With r²SCAN, we obtain for cubic MnPd2Zr (Fm-3m, no. 225) a maximum local magnetic moment of 4.28 μB, a μ0M of 0.80 T, an unsigned degree of spin polarisation at EF of 5 % and a lowest energy among non-FM spin configurations, referenced to FM of 5 meV per magnetic atom. Calculations on trigonal Ba3MnO9Ru2 (P-3m1, no. 164) with r2SCAN+U yield a maximum local magnetic moment of 4.14 μB and a μ0M of 0.64 T. With r2SCAN+U, we obtain for monoclinic CrFeNb2O8 (P2, no. 3) a maximum local magnetic moment of 3.98 μB, a μ0M of 0.00 T and a lowest energy among non-FM spin configurations, referenced to FM of -10 meV per magnetic atom. With r2SCAN+U, we obtain for Sr2NiFeO6 (Fm-3m) a maximum local magnetic moment of 3.23 μB, a μ0M of 0.49 T, an unsigned degree of spin polarisation at EF of 21 % and a lowest energy among non-FM spin configurations, referenced to FM of 122 meV per magnetic atom. Measurements on SrFe0.5Ni0.5O3 (alloy, Pm-3m) find a saturation moment per atom of 0.36 μB (5 K, SQUID magnetometry). Calculations on CrSI (P42/mmc) with r²SCAN yield a maximum local magnetic moment of 2.86 μB, a μ0M of 0.47 T and a lowest energy among non-FM spin configurations, referenced to FM of 8 meV per magnetic atom. With r²SCAN, we obtain for MnZnGe (P4/nmm) (remark: the magnetic order is undecided) a maximum local magnetic moment of 3.35 μB, a μ0M of 0.00 T, an unsigned degree of spin polarisation at EF of 0.0 % and a lowest energy among non-FM spin configurations, referenced to FM of -1.6 meV per magnetic atom. With r²SCAN, we obtain for triclinic K3NiO6 (P-1, no. 2) a maximum local magnetic moment of 0.71 μB, a μ0M of 0.00 T and a lowest energy among non-FM spin configurations, referenced to FM of -7 meV per magnetic atom. With r²SCAN, we obtain for monoclinic BaFe2O5Pb (C2, no. 5) a maximum local magnetic moment of 3.49 μB, a μ0M of 0.00 T and a lowest energy among non-FM spin configurations, referenced to FM of -355 meV per magnetic atom. Calculations on rhombohedral F7KRh (R3, no. 146) with r²SCAN yield a maximum local magnetic moment of 1.12 μB, a μ0M of 0.26 T and a lowest energy among non-FM spin configurations, referenced to FM of 4 meV per magnetic atom. With r2SCAN+U+rVV10, we obtain for monoclinic Cl6Li3Ti (C2/m, no. 12) (remark: the magnetic order is undecided) a maximum local magnetic moment of 0.83 μB, a μ0M of 0.06 T and a lowest energy among non-FM spin configurations, referenced to FM of 0.0 meV per magnetic atom. With r²SCAN, we obtain for triclinic FeO6OsSr2 (P-1, no. 2) a maximum local magnetic moment of 3.79 μB, a μ0M of 0.00 T and a lowest energy among non-FM spin configurations, referenced to FM of -253 meV per magnetic atom. With r2SCAN+rVV10, we obtain for KVMoCl6 (P3) a maximum local magnetic moment of 2.24 μB and a μ0M of 0.00 T. Calculations on tetragonal Br6ReV (P4_2/m, no. 84) with r2SCAN+U+rVV10 yield a maximum local magnetic moment of 2.37 μB, a μ0M of 0.00 T and a lowest energy among non-FM spin configurations, referenced to FM of -193 meV per magnetic atom. Calculations on Gd2Hf5B10C3 (Cmmm) with r²SCAN yield a maximum local magnetic moment of 6.83 μB, a μ0M of 0.71 T, an unsigned degree of spin polarisation at EF of 19 % and a lowest energy among non-FM spin configurations, referenced to FM of 0.0 meV per magnetic atom. With r2SCAN+rVV10, we obtain for rhombohedral CsLa2Ni2Se2 (R-3m, no. 166) a maximum local magnetic moment of 0.15 μB, a μ0M of 0.00 T, an unsigned degree of spin polarisation at EF of 0.0 % and a lowest energy among non-FM spin configurations, referenced to FM of 0.0 meV per magnetic atom. With r2SCAN+U, we obtain for Cs5Ni2Cl9 (C2/m) a maximum local magnetic moment of 1.66 μB, a μ0M of 0.00 T and a lowest energy among non-FM spin configurations, referenced to FM of -6 meV per magnetic atom. With GGA-PBE, we obtain for tetragonal BCrLiO4 (I-4, no. 82) a maximum local magnetic moment of 1.48 μB, a μ0M of 0.00 T and a lowest energy among non-FM spin configurations, referenced to FM of -1 meV per magnetic atom. With r2SCAN+U, we obtain for monoclinic Li2O8SnV3 (Cc, no. 9) (remark: the magnetic order is undecided) a maximum local magnetic moment of 1.42 μB, a μ0M of 0.40 T and a lowest energy among non-FM spin configurations, referenced to FM of 0.0 meV per magnetic atom. With r²SCAN, we obtain for Ti2Ni3Si (P63/mmc) a maximum local magnetic moment of 0.57 μB, a μ0M of 0.26 T and an unsigned degree of spin polarisation at EF of 42 %. Calculations on orthorhombic B3CoMo2Nb (Cmcm, no. 63) with r²SCAN yield a maximum local magnetic moment of 0.58 μB, a μ0M of 0.11 T, an unsigned degree of spin polarisation at EF of 3 % and a lowest energy among non-FM spin configurations, referenced to FM of 4 meV per magnetic atom. With r²SCAN, we obtain for Mg2Zn2Si5P7 (P2) a maximum local magnetic moment of 0.16 μB, a μ0M of 0.00 T and a lowest energy among non-FM spin configurations, referenced to FM of -8 meV per magnetic atom. With r2SCAN+U, we obtain for Na2Mn4Cl11 (C2/m) (remark: the magnetic order is undecided) a maximum local magnetic moment of 4.42 μB, a μ0M of 0.55 T, an unsigned degree of spin polarisation at EF of 100 % and a lowest energy among non-FM spin configurations, referenced to FM of 1 meV per magnetic atom. With r²SCAN, we obtain for HfCrGe (I4/mmm) a maximum local magnetic moment of 3.00 μB, a μ0M of 0.00 T, an unsigned degree of spin polarisation at EF of 0.0 % and a lowest energy among non-FM spin configurations, referenced to FM of -414 meV per magnetic atom. Calculations on rhombohedral AlILa (R-3m, no. 166) with r²SCAN (remark: the magnetic order is undecided) yield a maximum local magnetic moment of 0.06 μB, a μ0M of 0.02 T, an unsigned degree of spin polarisation at EF of 18 % and a lowest energy among non-FM spin configurations, referenced to FM of 1 meV per magnetic atom. Calculations on NaWOF2 (Pna21) with r2SCAN+rVV10 yield a maximum local magnetic moment of 1.03 μB, a μ0M of 0.00 T and a lowest energy among non-FM spin configurations, referenced to FM of -366 meV per magnetic atom. With r²SCAN, we obtain for cubic CoZn (Fd-3m, no. 227) a maximum local magnetic moment of 1.82 μB, a μ0M of 0.00 T, an unsigned degree of spin polarisation at EF of 0.0 % and a lowest energy among non-FM spin configurations, referenced to FM of -20 meV per magnetic atom. Calculations on NaMnO2 (Cmcm) with r2SCAN+U+rVV10 yield a maximum local magnetic moment of 3.32 μB, a μ0M of 0.00 T and a lowest energy among non-FM spin configurations, referenced to FM of -51 meV per magnetic atom. When NaMnO2 (C2/m) is measured, the ordered moment is 2.92 μB (for Mn). With r²SCAN, we obtain for tetragonal IrNpP (I4_1md, no. 109) a maximum local magnetic moment of 3.53 μB, a μ0M of 0.00 T, an unsigned degree of spin polarisation at EF of 0.0 % and a lowest energy among non-FM spin configurations, referenced to FM of -6 meV per magnetic atom. With r2SCAN+rVV10, we obtain for orthorhombic BrCr2IS2 (Pmm2, no. 25) (remark: the magnetic order is undecided) a maximum local magnetic moment of 2.81 μB, a μ0M of 0.49 T and a lowest energy among non-FM spin configurations, referenced to FM of 0.0 meV per magnetic atom. Calculations on cubic Mn3N4 (Fd-3m, no. 227) with r²SCAN yield a maximum local magnetic moment of 2.83 μB, a μ0M of 1.53 T, an unsigned degree of spin polarisation at EF of 99 % and a lowest energy among non-FM spin configurations, referenced to FM of 17.2 meV per magnetic atom. With r2SCAN+rVV10, we obtain for Ca2ZrHO2 (P4/nmm) a maximum local magnetic moment of 0.17 μB, a μ0M of 0.00 T, an unsigned degree of spin polarisation at EF of 0.0 % and a lowest energy among non-FM spin configurations, referenced to FM of -30 meV per magnetic atom. Calculations on orthorhombic Be3MnN3 (Cmcm, no. 63) with r²SCAN yield a maximum local magnetic moment of 3.20 μB and a μ0M of 0.00 T.